Computed values

Pd2RbSe3 (R-3m, no. 166) by r2SCAN+rVV10 (remark: without LO-TO splitting) => highest zone-center phonon 244 cm-1
B2 AuY by GGA-PBE => density of states within about 0.2 eV of the Fermi level 0.589 states/eV per atom, mean Fermi velocity 6.124 10⁵ m/s
V2CaO6 (C2/m, no. 12) by HSE => bulk modulus in HSE06 40 GPa, shear modulus in HSE06 27 GPa, Young's modulus in HSE06 66 GPa [measured: bulk modulus 49.1 GPa (powder, high-pressure synchrotron X-ray diffraction)]
NbTiCN (P3m1) by r²SCAN => lowest optical phonon at the zone centre (negative if imaginary) 165.1 cm⁻¹, resistivity from phonons at 300 K (in the basal plane) 73.48 μΩ cm, resistivity from phonons at 300 K (along c) 155.9 μΩ cm, electron-phonon coupling constant λ 0.954, electrons' mean free path at 300 K 1.507 nm
Ni2LaP2 (I4/mmm, no. 139), on the lattice of CaNi2P2 by GGA-PBEsol => resistivity times mean free path, ρλ (along c) 12.04 10⁻¹⁶ Ω m²
Na2Au8InAl7 (P1) by r²SCAN => volume 21.1 Å³/atom
AuAgBaSb2 (P4/nmm, no. 129) by r²SCAN => formation energy -0.59 eV/atom
TiHfCa2O6 (R3, no. 146) by r²SCAN => density 5.23 g/cm³, energy above competing phases 48 meV/atom, cohesive energy 6.73 eV/atom
rock salt SrS (Fm-3m, no. 225), +1.2% biaxial strain in the (001) plane by GLLB-SC => hole mass (harmonic mean over directions) 0.656 m_e
Cd2SrP2 (P-3m1, no. 164) by HSEsol => computed band gap 1.54 eV [measured: band gap 1.29 eV (a direct gap, at 298 K, by photoluminescence, on a powder)]
InSeI (Pnnm, no. 58) by HSE06+D3 => magnetic moment 0.00 μB/atom
ThCo2Zn2 (I4/mmm) by r²SCAN => largest atomic moment 1.37 μB, magnetisation 0.00 T, size of the spin polarisation at Fermi level 0.0 %, lead of parallel spins over the best other order -47 meV per magnetic atom